Computed values

When grattarolaite (Fe3O3(PO4)) in R3m is calculated with HSE06, the largest absolute integrated magnetization in any Fe atomic sphere is 3.89 μB and the largest absolute integrated magnetization in any O atomic sphere is 0.13 μB. In experiments on it, the ordered moment is 4.3 μB (rhombohedral, non-centrosymmetric, powder, for Fe).
We ran HSE06 on KZnCrF6 in P-31c and found that its largest absolute integrated magnetization in any Cr atomic sphere is 2.44 μB.
When Mn(SO4)F in C2/c is calculated with HSE06, the largest absolute integrated magnetization in any Mn atomic sphere is 3.35 μB.
When LaPmBr5 in P21/m is calculated with HSE06 (remark: 4f moments left out), the largest absolute integrated magnetization in any Pm atomic sphere is 0.19 μB and the largest absolute integrated magnetization in any La atomic sphere is 0.14 μB.